Calculated properties

compound, symmetry, case, theory, remark, result, expt.
C54-TiSi2, -, -, r2SCAN, -, calculated Eg 0.00 eV, "band gap 0 eV (face-centred orthorhombic, a metal, no gap)"
Mo2NbSi6, "Fmmm, #69", -, r²SCAN+rVV10, -, enthalpy of formation -0.47 eV per atom, -
InNaSe2, "I-42d, #122", -, DD-RSH-CAM with spin-orbit coupling, -, calculated Eg 3.04 eV, -
Al3La6LiSe14, "P3, #143", -, HSE06, -, calculated direct gap Eg^dir 3.03 eV, -
TaNb2InC2, P63/mmc, -, r2SCAN, -, mean atomic volume 14.1 Å3/atom, -
Cu3Pt, "Pmmm, #47", -, PET-MAD-S 1.6 (machine-learned potential), -, mean atomic volume 12.6 Å3/atom, -
LaSF, "P4/nmm, #129", +1.5% biaxial strain in the (001) plane, LDA, -, mean atomic volume 18.4 Å3/atom, unstrained LaSF (P4/nmm): volume 18.96 Å³/atom (diffraction)
ZnCdMgO3, "P3m1, #156", -, PBE, doubtful, "mean high-frequency relative permittivity 5.365; n_avg (long-wavelength limit, mean over directions) 2.316", -
AgAsS2, "P21/c, #14", -, PBE, -, enthalpy of formation -0.09 eV per atom, -
Ga8Rh7, "Pm-3m, #221", -, r2SCAN, -, mean atomic volume 14.2 Å3/atom, -
B1 CsI, -, -, revTPSS, -, Poisson's ratio (Voigt–Reuss–Hill average) 0.289; polycrystalline P-wave velocity 1.935 km s⁻¹; shear sound speed (polycrystalline) 1.055 km s⁻¹; ΘD (elastic) 89.23 K, "CsI (CsCl structure, Pm-3m): longitudinal speed of sound 2.212 km/s (polycrystal, derived from elastic constants and density, VRH average), transverse speed of sound 1.267 km/s (polycrystal, derived from elastic constants and density, VRH average); CsI (CsCl type, Pm-3m): Poisson's ratio 0.255 (286 K, Hill average of single-crystal elastic constants, ultrasonic pulse); CsI (Pm-3m): Debye temperature 127 K"
CuCaSe2, "P4/mmm, #123", -, PBEsol, doubtful, electronic density of states near the Fermi level (within about 0.2 eV) 0.302 states/eV per atom, -
CuZr3H4, "P4/mmm, #123", -, r2SCAN, -, magnetization M 0.00 μ_B/atom, -
AlInO3, "R3m, #160", -, PET-OMAD-S+D3(BJ) (machine-learned potential), -, single-crystal elastic constant C44 107.0 GPa; Poisson's ratio (Voigt–Reuss–Hill average) 0.307; polycrystalline P-wave velocity 7.344 km s⁻¹; shear sound speed (polycrystalline) 3.873 km s⁻¹; ΘD (elastic) 583.8 K, -
AuNaSb2I8, "C2/m, #12", -, HSE06, -, calculated direct gap Eg^dir 2.05 eV, -
AuCl, "I41/amd, #141", -, r²SCAN+rVV10, -, calculated Eg 1.74 eV, -